Calculated properties

r2SCAN shifted to the HSE06 gap gives Cu<sub>5</sub>Sc<sub>5</sub>O<sub>13</sub> (P1) a long-wavelength index of refraction of 2.99, a high-frequency dielectric constant ε<sub>∞</sub> of 8.95, a 589 nm refractive index of 2.26, a birefringence Δn at long wavelengths of 0.701, a double refraction for 589 nm light of 0.525 and a direct absorption edge (α = 1 μm⁻¹) of 0.89 eV. r2SCAN shifted to the HSE06 gap gives olivine-type NaGdGeO<sub>4</sub> a long-wavelength index of refraction of 1.74, a high-frequency dielectric constant ε<sub>∞</sub> of 3.05, a 589 nm refractive index of 1.77, a birefringence Δn at long wavelengths of 0.029, a double refraction for 589 nm light of 0.031 and an Abbe no. of 48. r2SCAN+rVV10 shifted to the HSE06 gap predicts that C15H12F2O2 (P-1) has a long-wavelength index of refraction of 1.74, a high-frequency dielectric constant ε<sub>∞</sub> of 3.04, a 589 nm refractive index of 1.79, a birefringence Δn at long wavelengths of 0.240, a double refraction for 589 nm light of 0.269 and an Abbe no. of 20. r2SCAN+rVV10 shifted to the HSE06 gap gives C<sub>8</sub>H<sub>6</sub>ClN<sub>3</sub>O (P-1) a long-wavelength index of refraction of 1.82, a high-frequency dielectric constant ε<sub>∞</sub> of 3.31, a 589 nm refractive index of 1.87, a birefringence Δn at long wavelengths of 0.531, a double refraction for 589 nm light of 0.606 and an Abbe no. of 21. r2SCAN+rVV10 shifted to the HSE06 gap gives ordered Hf<sub>0.5</sub>Ti<sub>0.5</sub>S<sub>2</sub> (C2/m) a long-wavelength index of refraction of 3.20, a high-frequency dielectric constant ε<sub>∞</sub> of 10.2, a 589 nm refractive index of 3.99, a birefringence Δn at long wavelengths of 0.584, a double refraction for 589 nm light of 0.991 and a direct absorption edge (α = 1 μm⁻¹) of 1.25 eV. r2SCAN+rVV10 shifted to the HSE06 gap predicts that r-BN has a long-wavelength index of refraction of 1.94, a high-frequency dielectric constant ε<sub>∞</sub> of 3.76, a 589 nm refractive index of 1.98, a birefringence Δn at long wavelengths of 0.369, a double refraction for 589 nm light of 0.398 and an Abbe no. of 35. As measured, BN (4-coordinated) has a refractive index of 2.117 (at 589 nm). As measured, BN (F-43m) has an electronic permittivity of 4.5. As measured, BN (hexagonal layered (hBN), P63/mmc) has a size of the birefringence of 0.9 (single crystal, at 250 nm, optically negative, imaging spectroscopic ellipsometry). r2SCAN+rVV10 shifted to the HSE06 gap predicts that FrEuCl<sub>3</sub> (I4/mcm) has a long-wavelength index of refraction of 1.68, a high-frequency dielectric constant ε<sub>∞</sub> of 2.82, a 589 nm refractive index of 1.72, a birefringence Δn at long wavelengths of 0.005, a double refraction for 589 nm light of 0.007 and an Abbe no. of 22. r2SCAN+rVV10 shifted to the HSE06 gap predicts that Cs<sub>2</sub>LiErBr<sub>6</sub> (R-3m) has a long-wavelength index of refraction of 1.80, a high-frequency dielectric constant ε<sub>∞</sub> of 3.24, a 589 nm refractive index of 1.83, a birefringence Δn at long wavelengths of 0.004, a double refraction for 589 nm light of 0.005 and an Abbe no. of 33. r2SCAN+rVV10 shifted to the HSE06 gap gives Bi<sub>2</sub>Se<sub>3</sub> (C2/m) a long-wavelength index of refraction of 3.78, a high-frequency dielectric constant ε<sub>∞</sub> of 14.3, a 589 nm refractive index of 5.00, a birefringence Δn at long wavelengths of 0.243, a double refraction for 589 nm light of 0.841 and a direct absorption edge (α = 1 μm⁻¹) of 1.49 eV. In experiments on Bi2Se3 (R-3m), the electronic permittivity is 25.6 (in the basal plane, infrared reflectivity). r2SCAN+U+rVV10 shifted to the HSE06 gap gives Rb2WBr6 (C2/m) a long-wavelength index of refraction of 2.06, a high-frequency dielectric constant ε<sub>∞</sub> of 4.25, a 589 nm refractive index of 2.37, a direct absorption edge (α = 1 μm⁻¹) of 1.44 eV, a calculated offset of the absorption onset above the band gap of 0.26 eV and a direct absorption edge (α = 10 μm⁻¹) of 3.15 eV. r2SCAN+rVV10 shifted to the HSE06 gap predicts that Tl<sub>2</sub>CaNpS<sub>4</sub> (P2/m) has a long-wavelength index of refraction of 2.56, a high-frequency dielectric constant ε<sub>∞</sub> of 6.57, a 589 nm refractive index of 2.83, a birefringence Δn at long wavelengths of 0.141, a double refraction for 589 nm light of 0.184 and a direct absorption edge (α = 1 μm⁻¹) of 2.21 eV. r2SCAN shifted to the HSE06 gap gives BaGa2SiO6 (C2/c) a long-wavelength index of refraction of 1.69, a high-frequency dielectric constant ε<sub>∞</sub> of 2.86, a 589 nm refractive index of 1.71, a birefringence Δn at long wavelengths of 0.088, a double refraction for 589 nm light of 0.094 and an Abbe no. of 50. r2SCAN+U shifted to the HSE06 gap gives Bi<sub>2</sub>InCrO<sub>6</sub> (P2<sub>1</sub>/c) a long-wavelength index of refraction of 2.41, a high-frequency dielectric constant ε<sub>∞</sub> of 5.79, a 589 nm refractive index of 2.51, a birefringence Δn at long wavelengths of 0.032, a double refraction for 589 nm light of 0.034 and an Abbe no. of 18. r2SCAN shifted to the HSE06 gap predicts that Li2LaCeS4 (P2/m) has a long-wavelength index of refraction of 2.15, a high-frequency dielectric constant ε<sub>∞</sub> of 4.64, a 589 nm refractive index of 2.22, a birefringence Δn at long wavelengths of 0.093, a double refraction for 589 nm light of 0.107 and a direct absorption edge (α = 1 μm⁻¹) of 2.85 eV. r2SCAN+rVV10 shifted to the HSE06 gap predicts that PrTbNBr3 (C2/m) has a long-wavelength index of refraction of 2.08, a high-frequency dielectric constant ε<sub>∞</sub> of 4.33, a 589 nm refractive index of 2.15, a birefringence Δn at long wavelengths of 0.062, a double refraction for 589 nm light of 0.075 and an Abbe no. of 21. r2SCAN+rVV10 shifted to the HSE06 gap gives P<sub>2</sub>H (C2/m) a long-wavelength index of refraction of 2.62, a high-frequency dielectric constant ε<sub>∞</sub> of 6.89, a 589 nm refractive index of 2.83, a birefringence Δn at long wavelengths of 0.519, a double refraction for 589 nm light of 0.595 and a direct absorption edge (α = 1 μm⁻¹) of 2.53 eV. r2SCAN+rVV10 shifted to the HSE06 gap gives KCu2OsBr8 (P-1) a long-wavelength index of refraction of 2.72, a high-frequency dielectric constant ε<sub>∞</sub> of 7.40, a 589 nm refractive index of 1.88, a birefringence Δn at long wavelengths of 1.223, a double refraction for 589 nm light of 0.816 and a direct absorption edge (α = 1 μm⁻¹) of 0.89 eV. r2SCAN shifted to the HSE06 gap gives Ba<sub>2</sub>PdO<sub>3</sub> (Immm) a long-wavelength index of refraction of 2.20, a high-frequency dielectric constant ε<sub>∞</sub> of 4.83, a 589 nm refractive index of 2.31, a birefringence Δn at long wavelengths of 0.227, a double refraction for 589 nm light of 0.284 and a direct absorption edge (α = 1 μm⁻¹) of 3.16 eV. r2SCAN+rVV10 shifted to the HSE06 gap gives C<sub>4</sub>N<sub>4</sub>S<sub>4</sub>Cl<sub>2</sub> (Pbca) a long-wavelength index of refraction of 2.39, a high-frequency dielectric constant ε<sub>∞</sub> of 5.69, a 589 nm refractive index of 3.67, a birefringence Δn at long wavelengths of 0.575, a double refraction for 589 nm light of 1.508 and a direct absorption edge (α = 1 μm⁻¹) of 1.78 eV. r2SCAN shifted to the HSE06 gap predicts that Er2Ge2O7 (P41212) has a long-wavelength index of refraction of 1.82, a high-frequency dielectric constant ε<sub>∞</sub> of 3.29, a 589 nm refractive index of 1.84, a birefringence Δn at long wavelengths of 0.019, a double refraction for 589 nm light of 0.019 and an Abbe no. of 54. Measurements on Er2Ge2O7 (α) find a refractive index of 1.89. r2SCAN shifted to the HSE06 gap gives CsRbCl<sub>2</sub>F<sub>8</sub> (I-4) a long-wavelength index of refraction of 1.65, a high-frequency dielectric constant ε<sub>∞</sub> of 2.72, a 589 nm refractive index of 1.68, a birefringence Δn at long wavelengths of 0.373, a double refraction for 589 nm light of 0.405 and an Abbe no. of 33. r2SCAN shifted to the HSE06 gap predicts that FrTaN2 (Fd-3m) has a long-wavelength index of refraction of 2.36, a high-frequency dielectric constant ε<sub>∞</sub> of 5.56, a 589 nm refractive index of 2.53, an Abbe no. of 9.3, a direct absorption edge (α = 1 μm⁻¹) of 3.13 eV and a calculated offset of the absorption onset above the band gap of 0.02 eV. r2SCAN+U+rVV10 shifted to the HSE06 gap gives Tl<sub>2</sub>CuCoO<sub>4</sub> (Fddd) a long-wavelength index of refraction of 2.29, a high-frequency dielectric constant ε<sub>∞</sub> of 5.25, a 589 nm refractive index of 2.59, a birefringence Δn at long wavelengths of 0.357, a double refraction for 589 nm light of 0.858 and a direct absorption edge (α = 1 μm⁻¹) of 1.74 eV. r2SCAN+rVV10 shifted to the HSE06 gap predicts that C<sub>15</sub>H<sub>16</sub>N<sub>2</sub>OS (P2<sub>1</sub>) has a long-wavelength index of refraction of 1.79, a high-frequency dielectric constant ε<sub>∞</sub> of 3.19, a 589 nm refractive index of 1.83, a birefringence Δn at long wavelengths of 0.101, a double refraction for 589 nm light of 0.106 and an Abbe no. of 23. r2SCAN shifted to the HSE06 gap predicts that Cu3TaTeSe3 (R3m) has a long-wavelength index of refraction of 2.71, a high-frequency dielectric constant ε<sub>∞</sub> of 7.32, a 589 nm refractive index of 2.99, a birefringence Δn at long wavelengths of 0.058, a double refraction for 589 nm light of 0.087 and a direct absorption edge (α = 1 μm⁻¹) of 2.81 eV. r2SCAN shifted to the HSE06 gap + SOC gives SnAs4Te7 (P-3m1) a long-wavelength index of refraction of 8.03, a high-frequency dielectric constant ε<sub>∞</sub> of 64.5, a 589 nm refractive index of 4.31, a birefringence Δn at long wavelengths of 1.048, a double refraction for 589 nm light of 0.896 and a direct absorption edge (α = 1 μm⁻¹) of 0.33 eV. r2SCAN+rVV10 shifted to the HSE06 gap gives C4H8Cd3N6O10S2 (P21/c) a long-wavelength index of refraction of 1.65, a high-frequency dielectric constant ε<sub>∞</sub> of 2.73, a 589 nm refractive index of 1.67, a birefringence Δn at long wavelengths of 0.145, a double refraction for 589 nm light of 0.154 and an Abbe no. of 53. r2SCAN+rVV10 shifted to the HSE06 gap gives C<sub>12</sub>H<sub>8</sub>CuN<sub>4</sub>O<sub>2</sub> (P-1) a long-wavelength index of refraction of 1.84, a high-frequency dielectric constant ε<sub>∞</sub> of 3.37, a 589 nm refractive index of 1.90, a birefringence Δn at long wavelengths of 0.495, a double refraction for 589 nm light of 0.545 and an Abbe no. of 18. r2SCAN+U shifted to the HSE06 gap predicts that LaMn<sub>2</sub>AmO<sub>6</sub> (Pmc2<sub>1</sub>) has a long-wavelength index of refraction of 2.41, a high-frequency dielectric constant ε<sub>∞</sub> of 5.82, a 589 nm refractive index of 2.89, a birefringence Δn at long wavelengths of 0.134, a double refraction for 589 nm light of 0.587 and a direct absorption edge (α = 1 μm⁻¹) of 2.07 eV. r2SCAN+U+rVV10 shifted to the HSE06 gap predicts that RbTlMnCl<sub>4</sub> (P2<sub>1</sub>/m) has a long-wavelength index of refraction of 1.78, a high-frequency dielectric constant ε<sub>∞</sub> of 3.16, a 589 nm refractive index of 1.81, a birefringence Δn at long wavelengths of 0.037, a double refraction for 589 nm light of 0.042 and an Abbe no. of 31. r2SCAN+U shifted to the HSE06 gap gives SrMn<sub>3</sub>(PO<sub>4</sub>)<sub>3</sub> (Imma) a long-wavelength index of refraction of 1.82, a high-frequency dielectric constant ε<sub>∞</sub> of 3.32, a 589 nm refractive index of 2.25, a birefringence Δn at long wavelengths of 0.193, a double refraction for 589 nm light of 1.272 and a direct absorption edge (α = 1 μm⁻¹) of 1.68 eV. r2SCAN+rVV10 shifted to the HSE06 gap predicts that Rb<sub>3</sub>ICl<sub>2</sub> (P-3m1) has a long-wavelength index of refraction of 1.62, a high-frequency dielectric constant ε<sub>∞</sub> of 2.61, a 589 nm refractive index of 1.64, a birefringence Δn at long wavelengths of 0.007, a double refraction for 589 nm light of 0.008 and an Abbe no. of 36.